Simulation summary

## B2 RuSc
DFT (r2SCAN) results
Debye temperature ΘD from the average sound velocity: 362.1 K

## ZB GaAs, +1.2% [110] uniaxial strain
GW (G₀W₀@PBE) results
calculated smallest valence-to-conduction band gap at the same k-point: 1.233 eV
observed: unstrained GaAs (zincblende, F-43m): band gap 1.4 eV

## In2AlPAs2 [I-4m2]
DFT-PBEsol results
average electron effective mass: 0.05 m0

## Be₃HCl₅ [Cc, No. 9]
r²SCAN+rVV10 results
calculated bandgap energy: 6.9 eV

## Sn₂CaSrO₆ [Fm3̄m, No. 225], P = 5 GPa
hybrid DFT (HSE06) results
calculated bandgap energy: 3.8 eV

## AgTeSe [P3̄m1, No. 164]
DFT-PBEsol results
mass density: 7.60 g/cm3
DOS at EF: 0.46 per eV per atom

## crystal of SnS grown at anion share 0.8 and a temperature of 500 °C, with lithium doping of 10^19.6 per cm³
r²SCAN results
log10 of the free hole concentration p in cm⁻³: 19.98
acceptor level measured from the valence-band edge: 0.00141 eV
log₁₀ solid solubility (cm⁻³): 20.46
solute supersaturation Δμ: -0.264 eV

## TcTi₂ [I4/mmm, No. 139]
DFT-PBEsol results
magnetization M: 0.0 Bohr magnetons per atom

## hcp Hf [P6₃/mmc, No. 194], P = 6 GPa
DFT (LDA) results
lowest optical phonon frequency at Γ (imaginary shown as negative): 72.75 1/cm

## cubic V₃Si, P = 3 GPa
DFT (r2SCAN) results
V/N: 13 Å3/atom
observed: V3Si (Pm-3n) at ambient pressure: volume 13.30 Å³/atom (diffraction)

## Ti3S5Se [P3m1], Br substituting for S (site 2 of 5), 1 in 20
PBE+D3(BJ) results
density of states within about 0.4 eV of the Fermi energy: 0.287 states/eV per atom

## CdAuSi₃As₅ [P1, No. 1]
DFT (r2SCAN) results
formation enthalpy: -0.1 eV/atom

## L12 Ir₃Zr [Pm3̄m, No. 221]
DFT-PBEsol results
cell parameter a: 3.933 angstrom
mass density: 18.23 g/cm3
average nearest-neighbor distance ⟨dNN⟩: 2.781 angstrom
observed: a = 3.94 Å (L1_2)

## CuKH₂ [C2/c, No. 15]
diffusion Monte Carlo on cohesion (with LDA's fixed nodes) results
atomisation energy per atom calculated with diffusion QMC: 2.27 eV/atom

## NH4(Cl2)(HCl)Cl [Cm]
optB86b-vdW results
mass density: 1.82 g/cm3

## Cd₂STe [R3̄m, No. 166]
DFT-PBE results
density of states within about 0.2 eV of the Fermi energy: 0.251 states/eV per atom
mean Fermi speed: 5.172 10⁵ m/s

## VO₄B [P3, No. 143]
DFT (r2SCAN) results
mass density: 1.90 g/cm3
formation energy ΔEcp relative to the most competing phases: 68 meV atom⁻¹
cohesive energy (E_coh): 6.14 eV/atom

## IrAsI [P3m1, No. 156]
optB88-vdW results
lowest optical phonon frequency at Γ (imaginary shown as negative): 90.77 1/cm

## Bi₂MnTe₄ [R3̄m, No. 166], two-dimensional structure, 1L
SevenNet-0+D3(BJ) (machine-learned potential) results
cleaving energy: 0.4 J/m^2

## CaH₂P₂O₇ [C2/c, No. 15]
a hybrid's calculation of manganese's light (HSE06 ΔSCF on r²SCAN+U's structure, scaled to measurement) results
Mn²⁺ emission energy: 2.22 eV

## IrTeI [Pmmn, No. 59]
HSE06 with spin-orbit coupling results
Eg (HSE06+SOC): 0.00 eV
E_inv (HSE06, negative for inverted bands): 0.25 eV

## Cs₇S₄I₈ [C222, No. 21], gap: own, wavelength: 589, thickness: 500
r²SCAN+rVV10 results
calculated absorption onset offset E_onset − Eg: 0.64 eV
calculated Kane energy at the minimum direct band gap: 0.00 eV
optical constant n at 589 nm: 2.17
birefringence at 589 nm: 0.603

## rock-salt ZrN [Fm-3m], +1.2% biaxial strain in the (001) plane
DFT-PBE results
density of states within about 0.2 eV of the Fermi energy: 0.343 states/eV per atom
mean Fermi speed: 9.875 10⁵ m/s
direction-averaged ωp: 8.547 eV
free-carrier plasma energy in the ab plane: 8.477 eV
Drude ħω_p (c-axis component): 8.685 eV
product of resistivity and electron mean free path, averaged over directions: 6.869 10⁻¹⁶ Ω m²
observed: ZrN (Fm-3m): plasma energy 8.08 eV (film, Drude-Lorentz fit to a published dielectric function), plasma energy 7.35 eV (film, 295 K, Drude-Lorentz fit to published optical spectra), plasma energy 7.66 eV (film, 295 K, Drude-Lorentz fit to published optical spectra)

## CaKB₃O₃F₆ [P6̄c2, No. 188]
r²SCAN0 results
formation enthalpy: -3.2 eV/atom

## VRb₃O₄ [Cc, No. 9]
DFT (r2SCAN) results
mass density: 3.83 g/cm3
formation energy ΔEcp relative to the most competing phases: 38 meV atom⁻¹
cohesive energy (E_coh): 4.60 eV/atom

## Ag₂Li₃ [Immm, No. 71], non-spin-polarized
DFT (r2SCAN) results
V/N: 16 Å3/atom

## Ni₄Sb [C2/m, No. 12]
DFT (r2SCAN) results
calculated bandgap energy: 0.0 eV

## V₄ScC₅ [R3̄m, No. 166]
DFT-PBEsol results
V/N: 9 Å3/atom

## Tc2AlSi2 [I4/mmm], compare: mixture
DFT (LDA) results
calculated Eg (LDA): 0.00 eV

## LiBGeO₄ [I4̄, No. 82], -0.8% (001) biaxial strain
HSE06@PBE results
calculated smallest valence-to-conduction band gap at the same k-point: 6.972 eV

## TaTiN [P3m1, No. 156]
DFT-PBEsol results
mass density: 10.68 g/cm3
average nearest-neighbor distance ⟨dNN⟩: 2.107 angstrom
cell parameter a: 3.015 angstrom
cell parameter along the c axis: 4.797 angstrom
average Ta-site bond length (3 nearest neighbors): 2.158 angstrom

## TbLi₂N₂ [I4/mmm, No. 139]
DFT (r2SCAN) results
formation enthalpy: -0.7 eV/atom